Calculated properties

formula, symmetry, system, functional, remark, result, measured
Pd3Cu3In2, Pmmm, "Ag substituting for Pd (site 2 of 3), 1 in 12", GAM, -, density of states N(E) averaged over approximately E_F ± 0.4 eV 0.339 states/eV per atom, -
PbCl2-type CdF₂, -, -, GGA-PBEsol, doubtful, hole effective mass m_h* harmonically averaged over directions 5.213 m_e, -
BaPdS₂, Cmcm, "P incorporated on the S sublattice (P_{S}), Δμ at the growth limit of lowest defect ΔH_f", r2SCAN+rVV10 with HSE06 band edges, -, formation energy (E_F = E_g/2) 2.15 eV, -
PtGa, R-3m, -, r²SCAN, doubtful: it includes the strain energy of another functional's geometry, formation energy -0.57 eV per atom, "PtGa (P213): formation enthalpy -114.6 kJ/mol (298 K, direct synthesis calorimetry)"
amorphous 5Li₂O-95GeO₂ (mol%), -, -, r2SCAN+rVV10, a learned potential made the glass; the cells have voids; this method failed its lab check; its conductivities tend to be low, harmonic (Allen-Feldman) thermal conductivity at 600 K 0.645 W/m·K, -
Zr2CoNi, Amm2, -, r²SCAN, -, elastic tensor component C11 189 GPa; elastic tensor component C12 101 GPa; elastic tensor component C13 132 GPa; elastic tensor component C22 177 GPa; elastic tensor component C23 109 GPa; elastic tensor component C33 199 GPa, -
film of Ti on diamond(111), -, -, r²SCAN, -, interface energy per unit area 1.86 J/m^2, -
Cs₂NiCrS₄, Fddd, -, HSE, -, theoretical E_g^dir 1.16 eV, -
ScPdGa, P6₃/mmc, -, r²SCAN, without LO-TO splitting, highest Γ-point phonon frequency 272 cm-1, -
TiAu₃, P4/mmm, -, r²SCAN, -, density ρ 15.41 g/cm3; nearest-neighbor distance averaged over all atoms 2.835 Å; lattice constant a 2.957 Å; c lattice constant 7.867 Å; mean bond length between the Ti site and its 12 nearest neighbours 2.851 Å, -
LaPd₄Zn₆, P-6m2, -, r²SCAN, -, "free-carrier plasma frequency 4.49 eV; r.m.s. Fermi speed 6.21 ×10⁵ m/s; resistivity–mean free path product (ρλ) 16.1 ×10⁻¹⁶ Ω m²; ω_p,min 3.61 eV; plasma frequency along the direction where it is highest 5.86 eV; resistivity scaling figure of merit ρλ for the best axis 10.0 ×10⁻¹⁶ Ω m²", -
TiMnIrNi, P4₂/mmc, -, GGA-PBEsol, doubtful: it relaxed to a cell whose proportions differ from the given one's by over 8%, lowest Γ-point phonon frequency excluding acoustic modes (imaginary reported as negative) 112.1 cm-1, -
Ba3SiO, Imma, "neutral Ba vacancy (site 1 of 2), 30-atom cell", r2SCAN+rVV10, "doubtful: the moment doesn't fit the electron count, so bands are partly filled on this k-mesh", net magnetic moment of the simulation cell (spin only) 0.963 Bohr magnetons; largest atomic spin magnetic moment 0.302 Bohr magnetons, -
ScCuGa5, P4/mmm, -, anisotropic Eliashberg theory in r2SCAN, -, r2SCAN superconducting critical temperature from the anisotropic Eliashberg equations 2.4 K, -
KZnAlF6, Pnma, -, r²SCAN, -, formation energy -3.31 eV per atom, -
HfTaN3, Ibca, (111) surface, r²SCAN, -, surface energy 1.37 J/m^2, -
TiRhZnIn, F-43m, -, r²SCAN, -, wavelength of the reflectance dip 440 nm; reflectivity at the dip 42 %, -
Ge₂Si₉C, Cm, "neutral Ge-on-Si antisite defect (Ge_{Si}) (site 1 of 5), 48-atom simulation cell", r²SCAN, -, mean radial displacement of the defect's first coordination shell (positive outward) 0.054 Å; maximum host-atom displacement 0.057 Å, -
Tl₂Ag₂HgF₆, C2/m, -, HSE, -, theoretical E_g^dir 3.48 eV; theoretical band-gap energy (incl. SOC) 3.20 eV; theoretical minimum direct band gap with spin-orbit coupling 3.42 eV, -
Na₂Mg(SeO₄)₂·2H₂O, P-1, -, r²SCAN, -, elastic tensor component C24 4.1 GPa; elastic tensor component C25 1.6 GPa; elastic tensor component C26 7.0 GPa; elastic tensor component C34 10.1 GPa; elastic tensor component C35 -1.8 GPa; elastic tensor component C36 -2.6 GPa, -
In₂MnZnF₆, Fm-3m, "+2% (110) biaxial strain, out-of-plane dimension fixed", PBEsol+DMFT, -, largest local d moment surviving at long times in the paramagnet 4.919 Bohr magnetons; largest instantaneous d-shell moment m_inst 4.927 Bohr magnetons, -
TlCoCrF₆, Cm, -, r2SCAN+U, -, electron effective mass m_n* (density of states) 4.1 m_e; effective density of states in the conduction band at room temperature 2.1e+20 cm⁻³; gap to the next-higher conduction band in the same spin channel 0.56 eV; separation between E_c↑ and E_c↓ 1.05 eV; hole effective mass 20 m_e; hole DOS mass m_dh 13 m_e, -
Ag₈In₈Te₁₅Se, C2, -, HSEsol, -, magnetization M 0.00 μB per atom, -
Ti₃Co, Cmcm, "Pd incorporated on the Co sublattice (Pd_{Co}), 1-in-6 replacement", HSE12s, -, density of states N(E) averaged over approximately E_F ± 0.4 eV 0.825 states/eV per atom, -